First-principles data

When SmGa2 (P6/mmm) is calculated with r²SCAN, the volume is 21.7 Å³/atom. In the lab, SmGa2 (P6/mmm) shows a volume of 21.66 Å³/atom (diffraction).
We ran r²SCAN on chalcopyrite AgInTe2 and found that its volume is 34.1 Å³/atom. When it is measured, the volume is 33.02 Å³/atom (diffraction).
We ran PET-OMat-S (machine-learned potential) on Ca4Au4Sb3As (Imm2) and found that its volume is 25.2 Å³/atom.
We ran r²SCAN on CaRh (Cmcm) and found that its volume is 20.5 Å³/atom.
We ran r²SCAN on Fr3Pb4F12 (Im-3m) and found that its volume is 22.8 Å³/atom.
We ran GGA-PBEsol on Co2CuIn2 (I4/mmm) (-2.4% uniaxial strain along [100]) and found that its volume is 14.6 Å³/atom.
When Sc5AgAu4 (P4/mmm) is calculated with r²SCAN, the volume is 19.5 Å³/atom.
When ordered TlBr0.2Cl0.8 (R-3m) is calculated with r2SCAN+rVV10, the volume is 32.9 Å³/atom.